At the MACE-MPA-0 (machine-learned potential) level, Na2NiPd2Se4 in Fmmm (remark: doubtful: it relaxed to a cell whose proportions differ from the given one's by over 8%) shows a formation energy of -0.56 eV per atom. According to DFT-r2SCAN, YHfGe in I4/mmm has a formation energy of -0.72 eV per atom. According to r²SCAN+rVV10, LiPdPaS3 in Cmcm has a formation energy of -1.41 eV per atom. At the r²SCAN+U+rVV10 level, CuH10As4O16 in P-1 shows a formation energy of -1.19 eV per atom. As measured, ScZn (Pm-3m) has a formation enthalpy of -83 kJ/mol (298 K, high-temperature direct synthesis calorimetry). According to DFT-r2SCAN, B2 ScZn in Pm-3m has a formation energy of -0.41 eV per atom. At the OFR2 level, GaTi3N2 in P63/mmc shows a formation energy of -1.52 eV per atom. According to DFT-r2SCAN, Ca2Pd5Ga2Al in P4/mbm has a formation energy of -0.75 eV per atom. At the r²SCAN+rVV10 level, C6H24Br2N4O2 in P21/c shows a formation energy of -0.41 eV per atom.